K<sub>5</sub>AuO<sub>2</sub>I<sub>2</sub> in #55 by HSE06 hybrid DFT -> computed least direct gap 3.45 eV
zinc-blende BN, -3% uniaxial strain along [110] by r2SCAN meta-GGA -> energy relative to the unstrained cell 16.78 meV/atom, uniaxial stress, positive in tension -30.64 GPa
BaThBr<sub>6</sub> in #51 by r2SCAN+rVV10 -> volume 31 Å³/atom
cubic Th3P4-type Ti<sub>3</sub>N<sub>4</sub> by r2SCAN meta-GGA -> density 5.18 g/cm³, cohesive energy 6.22 eV/atom
NaCoPdF6 in R3 by r2SCAN+U -> volume 13 Å³/atom
BaIn<sub>2</sub>Po<sub>4</sub> in #97 by r2SCAN+rVV10 -> density 7.20 g/cm³, energy above competing phases 10 meV/atom, cohesive energy 3.22 eV/atom
layered LiCoO2 in R-3m, at 15 GPa by r2SCAN meta-GGA -> mean electron effective mass 1.71 m_e
Al<sub>2</sub>InGaS<sub>6</sub> in #187 by r2SCAN meta-GGA -> hole mass (harmonic mean over directions) 0.242 m_e
LiBaSrAu in #59 by phonons alone in PBEsol, at 300 K -> mean free path of electrons at 300 K 5.6 nm
Ti<sub>2</sub>N in #62 by r2SCAN meta-GGA -> volume 12 Å³/atom; vs expt.: Ti2N (I41/amd): volume 12.58 Å³/atom (diffraction)
NaTl<sub>3</sub>Cl<sub>4</sub> in #221 by DD-RSH-CAM with spin-orbit coupling -> computed band gap 3.4 eV
Ga<sub>3</sub>I<sub>2</sub>Br in #8 by r2SCAN+rVV10 -> density 4.48 g/cm³, energy above competing phases 1 meV/atom, cohesive energy 2.71 eV/atom
LiZn<sub>4</sub>P<sub>3</sub> in #166 by HSE06 hybrid DFT -> computed band gap 1.1 eV
Na2AcAuO2 in P-3m1 by r2SCAN meta-GGA -> density 6.92 g/cm³, energy above competing phases 137 meV/atom, cohesive energy 4.31 eV/atom
AgAl<sub>2</sub> in #139 by DFT (PBEsol) -> density 5.49 g/cm³, states at Fermi level 0.37 per eV per atom
HfTiNbN<sub>3</sub> in #156, -0.8% biaxial strain in the (0001) plane by PET-MAD-S 1.6 (machine-learned potential) -> energy relative to the unstrained cell 1.332 meV/atom, mean in-plane stress, positive in tension -2.534 GPa
Li<sub>8</sub>ICl<sub>7</sub> in #225 by SevenNet-0 (machine-learned potential) -> formation energy -1.8 eV/atom
VO<sub>2</sub>F in #9 by r2SCAN+rVV10 -> lowest optical vibration 112 cm⁻¹, highest vibration at Γ, with the longitudinal shift 1041 cm⁻¹
CaThGe<sub>3</sub> in #71 by DFT (PBEsol) -> net magnetic moment 0.0 μB/atom
YBiPoSe<sub>2</sub> in #186 by optB86b-vdW -> net magnetic moment 0.0 μB/atom
Al<sub>2</sub>SbP in #166 by r2SCAN meta-GGA -> resistivity times mean free path, ρλ (in the basal plane) 11.08 10⁻¹⁶ Ω m², resistivity times mean free path, ρλ (along c) 16.06 10⁻¹⁶ Ω m²
Cs<sub>2</sub>Mn<sub>2</sub>Au<sub>15</sub> in #166 by r2SCAN meta-GGA -> net magnetic moment 0.0 μB/atom
Ga<sub>2</sub>ICl<sub>7</sub> in #5 by r2SCAN+rVV10 -> formation energy -1.1 eV/atom
MgHgS<sub>2</sub> in #160, -0.8% uniaxial strain along [11-20] by DFT-LDA -> computed smallest direct gap 0.662 eV
Cs<sub>2</sub>Mn<sub>3</sub>Te<sub>4</sub> in #72 by r2SCAN+rVV10 -> density 5.00 g/cm³, energy above competing phases -85 meV/atom, cohesive energy 3.39 eV/atom
Ga<sub>2</sub>AsI in #8, atomically thin sheet, 1 layer by rVV10 -> cleavage energy 0.3 J/m2
V<sub>2</sub>Ga<sub>5</sub> in #127 by DFT (PBE) -> net magnetic moment 0.0 μB/atom
Ga3Ni2 in P-3m1 by SevenNet-l3i5 (machine-learned potential) -> volume 14 Å³/atom; vs expt.: volume 13.89 Å³/atom (diffraction)
LiBiOBr<sub>2</sub> in #129 by HSE06 hybrid DFT -> computed band gap 3.1 eV
CsCa(CO<sub>3</sub>)F in #189 by r2SCAN meta-GGA -> computed least direct gap 5.20 eV
B1 BaSe, +1% biaxial strain in the (001) plane by HSE06@PBE -> computed band gap 2.7 eV; vs expt.: unstrained BaSe (Fm-3m): band gap 3.7 eV
Sb(NH<sub>2</sub>)S in #71 by optB86b-vdW -> density 3.73 g/cm³, energy above competing phases 111 meV/atom